- HgF (space group I4/mmm, no. 139): AM05 calculated direct band gap 2.83 eV
- MoTaZn2O6 (space group P21/m, no. 11): HSE calculated direct band gap 2.56 eV
- GaFeNiO4 (space group P4122, no. 91): HSE calculated direct band gap 3.14 eV
- bixbyite Sc2O3: HSE calculated direct band gap 5.72 eV, ρ_calc 3.86 g/cm3, decomposition energy (negative if stable) -975 meV/atom; vs lab value: band gap = 5.9 eV (single crystal), density = 3.85 g/cm³ (cubic)
- C18H34N4NiO14 (space group P-1, no. 2): HSE calculated direct band gap 4.18 eV
- RhSrBa2O6 (space group Fm-3m, no. 225): HSE calculated direct band gap 1.22 eV
- AgCsBr2 (space group P4/nmm, no. 129): HSE calculated direct band gap 3.63 eV, calculated band gap including spin-orbit coupling 3.13 eV
- Rb3HS (space group P-1, no. 2): HSE calculated direct band gap 3.83 eV, calculated band gap including spin-orbit coupling 3.71 eV
- orthorhombic Sn3Ru2: HSE calculated direct band gap 0.21 eV
- Ta9VO25 (space group I-4): HSE calculated direct band gap 4.23 eV, ρ_calc 7.30 g/cm3, decomposition energy (negative if stable) -15 meV/atom
- GaSb: HSE calculated direct band gap 0.87 eV, calculated band gap including spin-orbit coupling 0.63 eV, calculated lowest direct energy gap with spin–orbit effects 0.63 eV; vs lab value: band gap = 0.67 eV (direct), band gap = 0.67 eV (298 K)
- Cs2LiCmCl6 (space group Fm-3m, no. 225): r²SCAN+rVV10 calculated direct band gap 4.50 eV
- YTlGeCl6 (space group P312, no. 149): HSE calculated direct band gap 4.77 eV, calculated band gap including spin-orbit coupling 4.32 eV, calculated lowest direct energy gap with spin–orbit effects 4.61 eV
- PbInS2Cl (space group P21/m): HSE calculated direct band gap 2.62 eV, calculated band gap including spin-orbit coupling 2.24 eV, calculated lowest direct energy gap with spin–orbit effects 2.54 eV
- Cs2NpO2F4 (space group C2/m): HSE calculated direct band gap 4.23 eV
- PtMnTeO6 (space group P-31c, no. 163): r²SCAN+U calculated direct band gap 2.52 eV
- La2SrTe4 (space group I-42d, no. 122): HSE calculated direct band gap 1.90 eV
- Ta2SnO6 (space group Pnma, no. 62): HSE calculated direct band gap 3.10 eV, calculated band gap including spin-orbit coupling 2.87 eV
- PbNiZr (space group F-43m, no. 216): HSE calculated direct band gap 1.24 eV
- Zn2CaN2 (space group P-3m1, no. 164): r²SCAN calculated direct band gap 1.11 eV; vs lab value: band gap = 1.9 eV (crystalline Zn2CaN2, powder, 300 K, optical absorption)
- SiSe2 (space group I-42d, no. 122): r²SCAN calculated direct band gap 2.95 eV, calculated band gap including spin-orbit coupling 2.82 eV; vs lab value: SiSe2 (phase not stated): band gap = 2.4 eV
- Li5AlSi2O8 (space group C2): HSE calculated direct band gap 6.63 eV, calculated band gap including spin-orbit coupling 6.59 eV
- V2ZrSrO8 (space group C2/m, no. 12): HSE calculated direct band gap 4.58 eV, calculated band gap including spin-orbit coupling 4.49 eV
- CoAgF5 (space group C2/m, no. 12): HSE calculated direct band gap 2.86 eV
- Pu2RbCl7 (space group Cmmm, no. 65): r²SCAN+U calculated direct band gap 1.93 eV, calculated band gap including spin-orbit coupling 1.63 eV
- CoTl3Rb3F8 (space group R-3m, no. 166): HSE calculated direct band gap 3.75 eV, calculated band gap including spin-orbit coupling 3.54 eV
- MoTe2 (space group P-6m2, no. 187): HSE calculated direct band gap 1.40 eV, calculated band gap including spin-orbit coupling 1.17 eV, calculated lowest direct energy gap with spin–orbit effects 1.17 eV; vs lab value: MoTe2 (P63/mmc): smallest direct gap = 1.06 eV (roughly, as the A exciton's energy, at an unstated temperature, by spectroscopic ellipsometry, on exfoliated multilayer flakes); MoTe2 (phase not stated): band gap = 1.0 eV (bulk)
- Bi2MnSe4 (space group C2/m): HSE calculated direct band gap 1.52 eV
- ordered ZnSb1.5As0.5 (space group P21/c, no. 14): HSE calculated direct band gap 0.59 eV
- C9H12BNO4 (space group P21): HSE calculated direct band gap 4.83 eV, calculated band gap including spin-orbit coupling 4.75 eV
- SnK2Se3 (space group P21/c, no. 14): HSE calculated direct band gap 2.54 eV, calculated band gap including spin-orbit coupling 2.48 eV
- TlRbCsCl3 (space group P21/m, no. 11): HSE calculated direct band gap 4.39 eV, calculated band gap including spin-orbit coupling 4.20 eV, calculated lowest direct energy gap with spin–orbit effects 4.22 eV